Simulation summary

## Al$_{4}$Fe$_{3}$Mn (#123)
r²SCAN results
50 K vibrational entropy: 6.4 J/(mol K)
100 K vibrational entropy: 40.0 J/(mol K)
200 K vibrational entropy: 122.4 J/(mol K)
298 K vibrational entropy: 188.0 J/(mol K)
600 K vibrational entropy: 318.4 J/(mol K)
1000 K vibrational entropy: 418.4 J/(mol K)

## TaSr$_{2}$Na$_{3}$O$_{6}$ (#12)
r²SCAN results
50 K vibrational entropy: 19 J/(mol K)
100 K vibrational entropy: 72 J/(mol K)
200 K vibrational entropy: 186 J/(mol K)
298 K vibrational entropy: 278 J/(mol K)
600 K vibrational entropy: 467 J/(mol K)
1000 K vibrational entropy: 616 J/(mol K)

## zirconium selenite (Zr(SeO3)2) (#14)
r²SCAN results
50 K vibrational entropy: 26.1 J/(mol K)
100 K vibrational entropy: 68.4 J/(mol K)
200 K vibrational entropy: 145.8 J/(mol K)
298 K vibrational entropy: 207.9 J/(mol K)
600 K vibrational entropy: 341.1 J/(mol K)
1000 K vibrational entropy: 449.1 J/(mol K)

## Sr6ScCr(BO3)6 (R-3)
r2SCAN+U results
50 K vibrational entropy: 32 J/(mol K)
100 K vibrational entropy: 138 J/(mol K)
200 K vibrational entropy: 371 J/(mol K)
298 K vibrational entropy: 563 J/(mol K)
600 K vibrational entropy: 995 J/(mol K)
1000 K vibrational entropy: 1363 J/(mol K)

## In(SeO3)(OH) (P-1, No. 2)
r²SCAN results
50 K vibrational entropy: 14.0 J/(mol K)
100 K vibrational entropy: 42.7 J/(mol K)
200 K vibrational entropy: 97.3 J/(mol K)
298 K vibrational entropy: 142.1 J/(mol K)
600 K vibrational entropy: 238.7 J/(mol K)
1000 K vibrational entropy: 319.2 J/(mol K)

## palladium diphosphide (PdP2) (#205)
r²SCAN results
50 K vibrational entropy: 2.4 J/(mol K)
100 K vibrational entropy: 12.9 J/(mol K)
200 K vibrational entropy: 40.2 J/(mol K)
298 K vibrational entropy: 63.3 J/(mol K)
600 K vibrational entropy: 111.0 J/(mol K)
1000 K vibrational entropy: 148.2 J/(mol K)

## MgBa$_{3}$Si$_{2}$O$_{8}$ (#147)
r²SCAN results
50 K vibrational entropy: 31 J/(mol K)
100 K vibrational entropy: 95 J/(mol K)
200 K vibrational entropy: 214 J/(mol K)
298 K vibrational entropy: 309 J/(mol K)
600 K vibrational entropy: 514 J/(mol K)
1000 K vibrational entropy: 682 J/(mol K)

## BiSb$_{3}$Te$_{6}$ (#8)
r2SCAN+rVV10 results
50 K vibrational entropy: 105 J/(mol K)
100 K vibrational entropy: 236 J/(mol K)
200 K vibrational entropy: 396 J/(mol K)
298 K vibrational entropy: 493 J/(mol K)
600 K vibrational entropy: 666 J/(mol K)
1000 K vibrational entropy: 793 J/(mol K)

## BeCd$_{3}$Te$_{4}$ (#121)
r2SCAN+rVV10 results
50 K vibrational entropy: 67.2 J/(mol K)
100 K vibrational entropy: 150.4 J/(mol K)
200 K vibrational entropy: 263.2 J/(mol K)
298 K vibrational entropy: 336.8 J/(mol K)
600 K vibrational entropy: 472.0 J/(mol K)
1000 K vibrational entropy: 572.8 J/(mol K)

## NiK$_{2}$As$_{2}$ (#63)
r2SCAN+rVV10 results
50 K vibrational entropy: 29.5 J/(mol K)
100 K vibrational entropy: 79.0 J/(mol K)
200 K vibrational entropy: 151.0 J/(mol K)
298 K vibrational entropy: 197.5 J/(mol K)
600 K vibrational entropy: 282.5 J/(mol K)
1000 K vibrational entropy: 346.0 J/(mol K)

## jadeite (NaAlSi2O6) (C2/c)
r²SCAN results
50 K vibrational entropy: 3 J/(mol K)
100 K vibrational entropy: 22 J/(mol K)
200 K vibrational entropy: 77 J/(mol K)
298 K vibrational entropy: 132 J/(mol K)
600 K vibrational entropy: 265 J/(mol K)
1000 K vibrational entropy: 381 J/(mol K)
observed: standard entropy = 133.5 J/(mol K) (jadeite, 298.15 K, calorimetry)

## SrCo3(P2O7)2 (P21/c)
r2SCAN+U results
50 K vibrational entropy: 20 J/(mol K)
100 K vibrational entropy: 88 J/(mol K)
200 K vibrational entropy: 238 J/(mol K)
298 K vibrational entropy: 367 J/(mol K)
600 K vibrational entropy: 662 J/(mol K)
1000 K vibrational entropy: 917 J/(mol K)

## Cr$_{4}$AlAgS$_{8}$ (#216)
r²SCAN results
50 K vibrational entropy: 22 J/(mol K)
100 K vibrational entropy: 85 J/(mol K)
200 K vibrational entropy: 228 J/(mol K)
298 K vibrational entropy: 342 J/(mol K)
600 K vibrational entropy: 568 J/(mol K)
1000 K vibrational entropy: 743 J/(mol K)

## V$_{5}$Cs$_{2}$O$_{13}$ (#107)
r2SCAN+U results
50 K vibrational entropy: 82 J/(mol K)
100 K vibrational entropy: 188 J/(mol K)
200 K vibrational entropy: 364 J/(mol K)
298 K vibrational entropy: 500 J/(mol K)
600 K vibrational entropy: 790 J/(mol K)
1000 K vibrational entropy: 1028 J/(mol K)

## MgGaF5 (P212121)
r²SCAN results
50 K vibrational entropy: 7.0 J/(mol K)
100 K vibrational entropy: 32.2 J/(mol K)
200 K vibrational entropy: 93.1 J/(mol K)
298 K vibrational entropy: 144.2 J/(mol K)
600 K vibrational entropy: 252.7 J/(mol K)
1000 K vibrational entropy: 338.8 J/(mol K)

## AuBi$_{2}$GdO$_{6}$ (#10)
r²SCAN results
50 K vibrational entropy: 30 J/(mol K)
100 K vibrational entropy: 85 J/(mol K)
200 K vibrational entropy: 182 J/(mol K)
298 K vibrational entropy: 259 J/(mol K)
600 K vibrational entropy: 416 J/(mol K)
1000 K vibrational entropy: 539 J/(mol K)

## rock-salt KCl (Fm-3m)
r2SCAN+rVV10 results
50 K vibrational entropy: 10.2 J/(mol K)
100 K vibrational entropy: 31.0 J/(mol K)
200 K vibrational entropy: 61.0 J/(mol K)
298 K vibrational entropy: 79.8 J/(mol K)
600 K vibrational entropy: 114.2 J/(mol K)
1000 K vibrational entropy: 139.6 J/(mol K)
observed: standard entropy = 82.6 J/(mol K) (298.15 K, evaluated compilation)

## 6H-BaTcO3 (P63/mmc)
r²SCAN results
50 K vibrational entropy: 8.5 J/(mol K)
100 K vibrational entropy: 31.0 J/(mol K)
200 K vibrational entropy: 76.5 J/(mol K)
298 K vibrational entropy: 113.5 J/(mol K)
600 K vibrational entropy: 190.5 J/(mol K)
1000 K vibrational entropy: 251.5 J/(mol K)

## AgAlO2 (Pna21)
r²SCAN results
50 K vibrational entropy: 13.6 J/(mol K)
100 K vibrational entropy: 33.6 J/(mol K)
200 K vibrational entropy: 67.6 J/(mol K)
298 K vibrational entropy: 94.4 J/(mol K)
600 K vibrational entropy: 153.2 J/(mol K)
1000 K vibrational entropy: 201.2 J/(mol K)

## Ruddlesden-Popper Al$_{2}$La$_{2}$SrO$_{7}$
r²SCAN results
50 K vibrational entropy: 12 J/(mol K)
100 K vibrational entropy: 54 J/(mol K)
200 K vibrational entropy: 151 J/(mol K)
298 K vibrational entropy: 235 J/(mol K)
600 K vibrational entropy: 416 J/(mol K)
1000 K vibrational entropy: 562 J/(mol K)

## Gd6BiO12 (R-3)
r²SCAN results
50 K vibrational entropy: 34 J/(mol K)
100 K vibrational entropy: 122 J/(mol K)
200 K vibrational entropy: 302 J/(mol K)
298 K vibrational entropy: 448 J/(mol K)
600 K vibrational entropy: 747 J/(mol K)
1000 K vibrational entropy: 982 J/(mol K)

## tin sesquisulfide (Sn2S3) (#11)
r2SCAN+rVV10 results
50 K vibrational entropy: 24.5 J/(mol K)
100 K vibrational entropy: 63.0 J/(mol K)
200 K vibrational entropy: 127.0 J/(mol K)
298 K vibrational entropy: 171.5 J/(mol K)
600 K vibrational entropy: 255.5 J/(mol K)
1000 K vibrational entropy: 318.5 J/(mol K)

## CrFeTeO$_{6}$ (#102)
r2SCAN+U results
50 K vibrational entropy: 3.6 J/(mol K)
100 K vibrational entropy: 23.4 J/(mol K)
200 K vibrational entropy: 81.0 J/(mol K)
298 K vibrational entropy: 137.7 J/(mol K)
600 K vibrational entropy: 267.3 J/(mol K)
1000 K vibrational entropy: 375.3 J/(mol K)

## erbium disilicate (Er2Si2O7) (#12)
r²SCAN results
50 K vibrational entropy: 14 J/(mol K)
100 K vibrational entropy: 50 J/(mol K)
200 K vibrational entropy: 126 J/(mol K)
298 K vibrational entropy: 192 J/(mol K)
600 K vibrational entropy: 345 J/(mol K)
1000 K vibrational entropy: 474 J/(mol K)

## monoclinic Fe3Se4 (C2/m)
r2SCAN+rVV10 results
50 K vibrational entropy: 31.5 J/(mol K)
100 K vibrational entropy: 96.6 J/(mol K)
200 K vibrational entropy: 196.7 J/(mol K)
298 K vibrational entropy: 261.8 J/(mol K)
600 K vibrational entropy: 381.5 J/(mol K)
1000 K vibrational entropy: 469.7 J/(mol K)
observed: standard entropy = 279.78 J/(mol K) (298 K)

## TbTlTe$_{2}$ (#166)
r2SCAN+rVV10 results
50 K vibrational entropy: 46.8 J/(mol K)
100 K vibrational entropy: 100.4 J/(mol K)
200 K vibrational entropy: 164.8 J/(mol K)
298 K vibrational entropy: 204.0 J/(mol K)
600 K vibrational entropy: 273.2 J/(mol K)
1000 K vibrational entropy: 324.0 J/(mol K)

## In$_{3}$Ni$_{2}$ (#164)
r²SCAN results
50 K vibrational entropy: 21.5 J/(mol K)
100 K vibrational entropy: 69.0 J/(mol K)
200 K vibrational entropy: 141.0 J/(mol K)
298 K vibrational entropy: 188.0 J/(mol K)
600 K vibrational entropy: 273.5 J/(mol K)
1000 K vibrational entropy: 336.5 J/(mol K)

## AuAs$_{2}$F$_{12}$ (#2)
r2SCAN+rVV10 results
50 K vibrational entropy: 52 J/(mol K)
100 K vibrational entropy: 126 J/(mol K)
200 K vibrational entropy: 256 J/(mol K)
298 K vibrational entropy: 363 J/(mol K)
600 K vibrational entropy: 590 J/(mol K)
1000 K vibrational entropy: 771 J/(mol K)

## Ti$_{2}$Se (#62)
r²SCAN results
50 K vibrational entropy: 3.6 J/(mol K)
100 K vibrational entropy: 19.8 J/(mol K)
200 K vibrational entropy: 55.2 J/(mol K)
298 K vibrational entropy: 81.3 J/(mol K)
600 K vibrational entropy: 131.1 J/(mol K)
1000 K vibrational entropy: 168.6 J/(mol K)

## CoInF5 (C2/c)
r2SCAN+U results
50 K vibrational entropy: 16.1 J/(mol K)
100 K vibrational entropy: 54.6 J/(mol K)
200 K vibrational entropy: 127.4 J/(mol K)
298 K vibrational entropy: 183.4 J/(mol K)
600 K vibrational entropy: 295.4 J/(mol K)
1000 K vibrational entropy: 382.2 J/(mol K)

## Zr$_{2}$LaF$_{11}$ (#72)
r²SCAN results
50 K vibrational entropy: 34 J/(mol K)
100 K vibrational entropy: 108 J/(mol K)
200 K vibrational entropy: 249 J/(mol K)
298 K vibrational entropy: 360 J/(mol K)
600 K vibrational entropy: 582 J/(mol K)
1000 K vibrational entropy: 756 J/(mol K)

## ThAgTlSe$_{3}$ (#63)
r2SCAN+rVV10 results
50 K vibrational entropy: 63.6 J/(mol K)
100 K vibrational entropy: 134.4 J/(mol K)
200 K vibrational entropy: 226.8 J/(mol K)
298 K vibrational entropy: 283.8 J/(mol K)
600 K vibrational entropy: 387.0 J/(mol K)
1000 K vibrational entropy: 463.2 J/(mol K)